BaCa2O3 (space group P-3m1, trigonal) by r²SCAN -> nearest-neighbour bond length d(Ca–O) 2.45 Å, nearest-neighbour bond length d(Ba–O) 2.68 Å
Sc8Co2Ru (space group C2/m) by r²SCAN -> net spin moment 0.00 μB/atom
Nb2CoIrGe2 (space group Pm, monoclinic) by r²SCAN -> avg. Bader charge (Nb) 1.38 e, avg. Bader charge (Co) -0.81 e, avg. Bader charge (Ir) -1.51 e, avg. Bader charge (Ge) -0.21 e
defect chalcopyrite ZnGa2Te4 by r²SCAN+rVV10 -> slope of Eg versus pressure -88.6 meV/GPa, theoretical dE_g/d ln V 3.30 eV, bulk modulus B 37.3 GPa [experiment: ZnGa2Te4 (alloy, I-42m): bulk modulus 39.8 GPa (295 K, diamond-anvil X-ray diffraction to 12.1 GPa)]
NiSnCl6 (space group P-31c, trigonal) by r²SCAN+U+rVV10 -> net spin moment 0.00 μB/atom
melt-quenched amorphous Hf0.46Al0.26La0.15Zr0.13O1.013N0.522 by r²SCAN+rVV10 (remark: a learned potential made the glass) -> electronic dielectric constant εel 4.86, static relative permittivity 21.1
C10H8Cl2CuN2 (space group C2/c) by r²SCAN+rVV10 -> 2p orbital population per N atom (occupied states) 3.4, band center ε_2p − E_VBM of occupied N states -5.07 eV, 1s orbital population per H atom (occupied states) 0.7, band center ε_1s − E_VBM of occupied H states -6.26 eV, 3d orbital population per Cu atom (occupied states) 9.3, band center ε_3d − E_VBM of occupied Cu states -2.16 eV
CaRh3ZnSi (space group P-6m2, hexagonal) by r²SCAN -> intraband plasma frequency 4.95 eV, Fermi velocity vF (rms) 5.95 ×10⁵ m/s, interconnect figure of merit ρλ 13.1 ×10⁻¹⁶ Ω m², min. plasma freq. 3.05 eV, ωp,max 7.40 eV, best-axis ρλ 6.48 ×10⁻¹⁶ Ω m²
SrAu2O4 (space group I4_1/a, tetragonal), H interstitial defect (H_i) by r²SCAN with HSE06 band edges -> PL FWHM (300 K, hole capture, initial charge 0) 0.35 eV
Ta2NbAsP2 (space group Amm2, orthorhombic), -3% axial strain in the [001] direction by PBEsol -> lowest optical phonon frequency at Γ (imaginary shown as negative) 139.4 cm⁻¹
La2Pt3AgGa4 (space group P-4m2, tetragonal) by r²SCAN -> DOS at EF with SOC 0.60 per eV per atom
CrMn2Ir (space group P4/mmm) by r²SCAN (remark: metallic, and in good metals electrons carry most of the heat) -> B/G 1.75, longitudinal sound velocity 5.10 km s⁻¹, transverse elastic wave velocity vt 2.90 km s⁻¹, average sound velocity 3.23 km s⁻¹, ΘD 399 K, κL,min 1.0 W/(m·K)
Ac3Cu2RhO9 (space group C2/m, monoclinic) by r²SCAN -> absolute local spin moment on Cu including SOC 0.62 Bohr magnetons, absolute local spin moment on Rh including SOC 0.59 Bohr magnetons
NiPd3Zn4 (space group I4/mmm, tetragonal) by r²SCAN -> g(EF) 0.33 per eV per atom
MgSc2In (110) surface (space group Pmmm, orthorhombic), 10.3-Å-thick slab by vdW-DF-cx -> density of states within about 0.2 eV of the Fermi energy 1.310 states/eV per atom
Zn2Cd3Te5 (space group I-4m2, tetragonal) by r²SCAN -> lowest optical phonon frequency at Γ (imaginary shown as negative) 31.03 cm⁻¹
AgCuHgSnS4 (space group I-4, tetragonal), +1.5% biaxial strain in (100), no Poisson relaxation by vdW-DF2 -> total energy per atom referenced to zero strain 3.088 meV/atom, half-trace of the in-plane stress tensor (compression negative) 1.327 GPa
InTe (space group P63/mmc), spin-orbit: if heavy by the Boltzmann equation for a metal (r²SCAN, scaled by Ziman's formula, with PBEsol's spin-orbit correction) -> resistivity due to phonon scattering at 77 K, calculated with Ziman's formula 6.47 uOhm cm
orthorhombic Cs2S3(010) deposited on tetragonal AlInP2(001) [zincblende (100)] by r²SCAN+rVV10 -> W_sep 0.59 J/m^2, shortest film–substrate distance 2.53 Å, interface dipole (ID) -2.07 eV
hcp Ru (space group P63/mmc), dilute Ti solute by r²SCAN (remark: it replaces Ru) -> enthalpy of solution from the pure element -1.04 eV, E_sol at the solubility limit 0.63 eV, volume change 1.8 Å³ per solute atom, E_bind of the solute with its most strongly bound neighboring vacancy 0.14 eV
La2C2F (space group C2/c, monoclinic) by r²SCAN -> bare intraband plasma frequency ħω_p 2.65 eV, smallest principal Drude plasma energy ħω_p 0.67 eV, lowest volume plasmon energy Ep 10.12 eV, percentage of solar radiation absorbed by an opaque slab 58 %, luminous transmittance T_lum for a 10 nm thin film 46 %, hyperbolic bandwidth 0.22 eV
Ca3S2Se (space group P-3m1, trigonal) by PET-MAD-S 1.6 (machine-learned potential) -> lowest optical phonon frequency at Γ (imaginary shown as negative) 109.3 cm⁻¹, average κL at 300 K 8.528 W/(m·K), phonon thermal conductivity perpendicular to the c-axis at 300 K 9.074 W/(m·K), c-axis κ_lat at 300 K 7.434 W/(m·K), κl,avg (300 K, no isotope scattering) 8.945 W/(m·K)
La4Sb3As (space group Cmmm, orthorhombic) by r²SCAN+rVV10 -> R(450 nm) 38 %, R(550 nm) 35 %, R(633 nm) 34 %, R(650 nm) 34 %
monoclinic Pb2O3(10-1)/orthorhombic LaInO3(100) by r²SCAN+rVV10 with HSE06 band edges -> valence band offset Ev(film) − Ev(substrate) 0.478 eV, conduction band offset Ec(film) − Ec(substrate) -1.88 eV
IrPdIn2 (space group P2_1, monoclinic) by Meep, on r²SCAN+rVV10 -> contrast of the reticle's dense line/space pattern 95.4 %, mask-induced best-focus difference between two pitches 6.4 nm
CuMn3(PO4)4 (space group Pm, monoclinic) by r²SCAN+U (remark: metallic, and in good metals electrons carry most of the heat) -> B/G 1.20, longitudinal sound velocity 5.98 km s⁻¹, transverse elastic wave velocity vt 3.76 km s⁻¹, average sound velocity 4.14 km s⁻¹, ΘD 552 K, κL,min 1.5 W/(m·K)
Ba(BF4)2 (space group C2/m, monoclinic) by r²SCAN -> mean Ba Bader volume 23.3 Å³, mean B Bader volume 1.0 Å³, mean F Bader volume 14.1 Å³
HfZrNi2Ge4 (space group P4mm) by optB88-vdW -> density of states within about 0.4 eV of the Fermi energy 0.624 states/eV per atom
AsTeS3 (space group P21/c) by r²SCAN+rVV10 -> 4s orbital population per As atom (occupied states) 1.8, band center ε_4s − E_VBM of occupied As states -10.98 eV, 4p orbital population per As atom (occupied states) 2.7, 5s orbital population per Te atom (occupied states) 1.9, band center ε_5s − E_VBM of occupied Te states -11.47 eV, 5p orbital population per Te atom (occupied states) 3.3
RuAuF6 (space group R-3m) by MGGAC -> net spin moment 0.38 μB/atom
GaSiAsSe (space group P3m1, trigonal), at a temperature of 300 K by r²SCAN+rVV10 -> 100 × F_cubic/F_harmonic at classical thermal displacements 16, percent 4-phonon contribution to τ⁻¹ of heat-carrying phonons 8, percentage of lattice thermal conductivity from wave-like tunnelling 0.00
Ba3MnSb2O9 (110) surface (space group C2/c, monoclinic), outermost layer a half-occupied layer of Ba2Mn2, subsurface O, from the bulk band edges by HSE06 -> surface EA 0.73 eV